{"compound": "Mg₂Au₃Zn₂", "space_group": "Cmmm, orthorhombic", "method": "r2SCAN meta-GGA", "Au 5d partial density of states at the Fermi level per eV per Au atom": 0.047, "Zn 3d partial density of states at the Fermi level per eV per Zn atom": 0.004}
{"compound": "MgYAl (101̄0)", "space_group": "P6̄2m, hexagonal", "system": "slab thickness = 12.6 Å", "method": "r2SCAN meta-GGA", "work function [eV]": 3.27}
{"compound": "spinel ZnGa2O4", "space_group": "Fd-3m", "method": "a hybrid's calculation of manganese's light (HSE06 ΔSCF on r²SCAN+U's structure, scaled to measurement)", "emission energy Eem of Mn²⁺ [eV]": 2.419}
{"compound": "BaSc₂Ni₉", "space_group": "R3̄m, rhombohedral", "method": "r2SCAN meta-GGA", "distance between nearest nickel atoms [Å]": 2.38, "minimum Sc–Ni interatomic distance [Å]": 2.80, "minimum Ba–Ni interatomic distance [Å]": 2.85}